DFT results

crystal  space group  functional  result  observed
YNi6Zn6  No. 71  r2SCAN meta-GGA  modulus of rigidity 57 GPa; Young's modulus E 150 GPa  -
GeV4S8  No. 119  r2SCAN meta-GGA  modulus of rigidity 46.1 GPa; Young's modulus E 111 GPa; Poisson coefficient 0.21; density ρ 3.77 g cm⁻³; bulk modulus (K) 63.7 GPa; elastic anisotropy (universal index) 0.11  GeV4S8 (F-43m): bulk modulus 105 GPa (give or take 4, at room temperature, by x-ray diffraction under pressure, on a powder); GeV4S8 (orthorhombic, Imm2): density 3.953 g/cm³ (4 K, X-ray density)
Pd4Te  P-421c  r2SCAN meta-GGA  modulus of rigidity 27.2 GPa; Young's modulus E 76.6 GPa; Poisson coefficient 0.41; density ρ 10.7 g cm⁻³; bulk modulus (K) 139 GPa; elastic anisotropy (universal index) 1.2  Pd4Te (primitive cubic): density 11.4 g/cm³ (pycnometry)
BeCoSbS2  No. 29  r2SCAN+rVV10  modulus of rigidity 84 GPa; Young's modulus E 201 GPa  -
Sr6PdAu  R-3  r2SCAN meta-GGA  modulus of rigidity 9.9 GPa; Young's modulus E 25.1 GPa; Poisson coefficient 0.27; density ρ 3.84 g cm⁻³; bulk modulus (K) 17.8 GPa; elastic anisotropy (universal index) 0.23  -
Mn3Ga2Al  No. 65  r2SCAN meta-GGA  modulus of rigidity 71 GPa; Young's modulus E 173 GPa  -
Th3IrH4O4  No. 38  r2SCAN+rVV10  modulus of rigidity 60 GPa; Young's modulus E 159 GPa  -
LaNiCu  Pmma  r2SCAN meta-GGA  modulus of rigidity 16.1 GPa; Young's modulus E 45.3 GPa; Poisson coefficient 0.41; density ρ 7.27 g cm⁻³; bulk modulus (K) 77.6 GPa; elastic anisotropy (universal index) 0.58  -
Sc5Ni4Si6  No. 71  r2SCAN meta-GGA  modulus of rigidity 85.1 GPa; Young's modulus E 211 GPa; Poisson coefficient 0.24; density ρ 4.57 g cm⁻³; bulk modulus (K) 133 GPa; elastic anisotropy (universal index) 0.05  -
Hf4CuSi3  Pmm2  r2SCAN+rVV10  modulus of rigidity 96 GPa; Young's modulus E 240 GPa  -
PrZnSn  No. 194  r2SCAN meta-GGA  modulus of rigidity 46.7 GPa; Young's modulus E 114 GPa; Poisson coefficient 0.21; density ρ 7.12 g cm⁻³; bulk modulus (K) 64.4 GPa; elastic anisotropy (universal index) 0.51  -
BaMnPF  No. 129  r2SCAN meta-GGA  modulus of rigidity 35.1 GPa; Young's modulus E 87.6 GPa; Poisson coefficient 0.25; density ρ 4.87 g cm⁻³; bulk modulus (K) 57.3 GPa; elastic anisotropy (universal index) 0.24  -